{"compound": "La3YZr4O14", "space_group": "No. 166", "method": "r2SCAN", "computed least direct gap [eV]": 4.26}
{"compound": "CaPt2AuB", "space_group": "P4mm", "method": "PBEsol", "phonon-limited resistivity at 300 K along the best direction [μΩ cm]": 7.18, "ratio of the highest to the lowest resistivity by direction": 1.04, "phonon-limited resistivity at 77 K by Ziman's formula [μΩ cm]": 1.29, "rise of the phonon-limited resistivity with temperature at 300 K [% per K]": 0.381, "Drude lifetime of the electrons at 300 K [fs]": 37.5, "plasma energy in PBEsol [eV]": 4.21}
{"compound": "ordered Mg0.625Zn0.375", "space_group": "No. 12", "method": "r2SCAN", "nearest neighbours (Mg–Mg) [Å]": 2.67, "nearest neighbours (Zn–Zn) [Å]": 2.68, "nearest neighbours (Mg–Zn) [Å]": 2.80}
{"compound": "SrCoRuO6", "space_group": "No. 149", "method": "r²SCAN+U", "vibrational free energy (50 K) [meV/atom]": 70, "vibrational free energy (100 K) [meV/atom]": 69, "vibrational free energy (200 K) [meV/atom]": 60, "vibrational free energy (298 K) [meV/atom]": 44, "vibrational free energy (600 K) [meV/atom]": -40, "vibrational free energy (1000 K) [meV/atom]": -206}
{"compound": "MnFe2Ge3", "space_group": "No. 65", "method": "HSE06", "remark": "doubtful", "lowest optical phonon at the zone centre (negative if imaginary) [cm⁻¹]": 102.4}
{"compound": "Ag3Mn(IO3)6", "space_group": "No. 2", "method": "r2SCAN", "net moment [μB per atom]": 0.1}
{"compound": "hexagonal BaNiO3(11-20) on a cubic CsHgF3(110) substrate", "method": "r²SCAN+rVV10", "work of separation [J/m²]": 1.32, "shortest distance across [Å]": 2.16, "interface dipole [eV]": -0.22}
{"compound": "CoRh4", "space_group": "No. 166", "method": "r2SCAN", "magnetisation [T]": 0.43, "spin polarisation at Fermi level [%]": -17}
{"compound": "TlInZrBr6", "space_group": "No. 146", "method": "r2SCAN", "computed band gap [eV]": 2.5}
{"compound": "Mn6FeIr3Ga2", "space_group": "No. 119", "method": "r2SCAN", "largest atomic moment [μB]": 3.72, "magnetisation [T]": 0.20, "size of the spin polarisation at Fermi level [%]": 5}
{"compound": "Rb3EuSb2O6", "space_group": "No. 164", "method": "r2SCAN", "energy above hull [meV/atom]": 0.0, "cohesive energy [eV/atom]": 4.22, "density [g/cm³]": 4.99, "formation energy with spin-orbit coupling [eV/atom]": -2.007}
{"compound": "Na2MgH4", "space_group": "No. 139", "method": "r2SCAN", "computed band gap [eV]": 4.1}
{"compound": "Li2Sr6Cr2ON8", "space_group": "No. 2", "method": "r2SCAN", "electron mass (at 18° from [101]) [m_e]": 1.5, "electron mass (at 4° from the normal to the ac plane) [m_e]": 1.9, "electron mass (at 6° from [10−1]) [m_e]": 3.1}
{"compound": "Tl3LaAc2Te6", "space_group": "No. 12", "method": "r²SCAN+rVV10", "band centre from the valence band top (filled shells, Te 5p) [eV]": -1.96}
{"compound": "Ba2LaAgF8", "space_group": "No. 139", "method": "r2SCAN", "energy of formation [eV per atom]": -3.8}
{"compound": "Ca2Hf7O16", "space_group": "R-3", "system": "F on O's site, site 18f at 0.01 0.29 0.96, in the growth that favours it most", "method": "r²SCAN with HSE06 band edges", "remark": "further charges may be stable", "formation energy with Fermi level at valence band top (charge +1) [eV]": -3.91}
{"compound": "monoclinic NdPO4", "method": "HSE06+D3", "bulk modulus [GPa]": 131, "measured": "bulk modulus 127 GPa (polycrystal)"}
{"compound": "monoclinic Y2O3", "space_group": "C2/m", "system": "Cd substituting for Y (site 1 of 3), 1 in 18", "method": "PBEsol", "net spin moment of the cell [μB]": 0.998, "largest spin moment on one atom [μB]": 0.150}
{"compound": "NaInOS", "space_group": "No. 26", "method": "r2SCAN", "energy above hull [meV/atom]": 82, "cohesive energy [eV/atom]": 3.73, "density [g/cm³]": 3.63}
{"compound": "CaNiCu2", "space_group": "R-3m", "method": "r2SCAN", "energy of formation [eV per atom]": -0.1}
{"compound": "Ca3HfZr2N6", "space_group": "C2/m", "method": "r2SCAN", "energy above hull [meV/atom]": 1, "cohesive energy [eV/atom]": 6.18, "density [g/cm³]": 5.93, "formation energy with spin-orbit coupling [eV/atom]": -1.783}
{"compound": "ScMnSn", "space_group": "No. 189", "method": "r2SCAN", "energy of formation [eV per atom]": -0.5}
{"compound": "Rb2YOsO6", "space_group": "Fm-3m", "method": "r2SCAN", "electrons per atom (filled shells, Rb 4p)": 5.9, "band centre from the Fermi level (filled shells, Rb 4p) [eV]": -10.05, "electrons per atom (filled shells, Y 4d)": 1.3, "band centre from the Fermi level (filled shells, Y 4d) [eV]": -4.07, "electrons per atom (filled shells, Os 5d)": 4.8, "band centre from the Fermi level (filled shells, Os 5d) [eV]": -6.32}
{"compound": "La4SnPbO10", "space_group": "No. 10", "system": "+1.5% [010] uniaxial strain", "method": "B3LYP", "computed smallest direct gap [eV]": 3.049}